r²SCAN run on BaVO2(SeO3)F [Pbca, #61] finished: r2SCAN Eg w/o SOC = 3.34 eV
r²SCAN run on Rb2Ge3Br8 [C2/m, #12] finished: r2SCAN Eg w/o SOC = 2.93 eV
r²SCAN run on C16H48Si8 [P-1, #2] finished: r2SCAN Eg w/o SOC = 3.80 eV
r²SCAN run on RaYAgS3 [C2/m, #12] finished: r2SCAN Eg w/o SOC = 1.39 eV
r²SCAN run on argyrodite Cu8SiSe6 [Pmn2_1, #31] finished: r2SCAN Eg w/o SOC = 0.59 eV; vs measured: Cu8SiSe6 (phase matching PDF 00-039-1200, Pmn21): band gap 1.33 eV (film, photoluminescence)
r²SCAN run on Cs5OCl2F [Cmc2_1, #36] finished: r2SCAN Eg w/o SOC = 2.13 eV
r²SCAN run on TlSc(CO3)2 [C2/c] finished: r2SCAN Eg w/o SOC = 4.20 eV
r²SCAN run on CdHCl3 [P2_1/m, #11] finished: r2SCAN Eg w/o SOC = 4.31 eV